Simulation summary

DD-PBE0 predicts that Ag4SiGeS6 [P1] has a theoretical energy band gap of 1.75 eV.

evGW@r2SCAN gives B-Ta2O5 [C2/c] (+1% biaxial strain in the (100) plane) a theoretical energy band gap of 5.34 eV. In experiments on Ta2O5 (phase not stated), the band gap is 4.0 eV (n-type).

r²SCAN predicts that Fe3CoMn2 [C2/m, monoclinic] ((001) in-plane biaxial strain of +0.8%) has a theoretical energy band gap of 0.00 eV.

vdW-DF-cx predicts that Ba3Sc2HfO9 [P-3m1, trigonal] ((0001) in-plane biaxial strain of +1%) has a theoretical energy band gap of 0.00 eV.

HSE predicts that Rh2PtSn2 [Cmc21] has a theoretical energy band gap of 0.00 eV.

HSE gives BaSr2Ga2Sn2 [Immm, orthorhombic] a theoretical energy band gap of 0.00 eV.

GGA-PBEsol gives YNi2B2C [I4/mmm] (-2.4% biaxial strain in the (100) plane) a theoretical energy band gap of 0.00 eV. Experimentally, unstrained YNi2B2C (I4/mmm) has a band gap of 0 eV (a metal, no gap).

HSE gives BaOsO3 [Pm-3m, cubic] (at 12 gigapascals) a theoretical energy band gap of 0.00 eV. As measured, BaOsO3 (Pm-3m) at ambient pressure has a band gap of 0 eV (a metal, no gap).

HISS gives a (010)-oriented Ag2Al surface [Cm, monoclinic] (4.4 Å thick film) a theoretical energy band gap of 0.00 eV.

GGA-PBEsol predicts that BaAu2SiTe3Se [Cm, monoclinic] (lattice parameters set to BaAg2SiTe3Se values) has a theoretical energy band gap of 0.00 eV.

HSE predicts that Rb2TiBrCl5 [I4mm] (+2.25% uniaxial strain along [110], other dimensions held) has a theoretical energy band gap of 3.15 eV.

SCAN gives ordered W0.75Mo0.25S0.5Se1.5 [P3m1, trigonal] a theoretical energy band gap of 0.61 eV.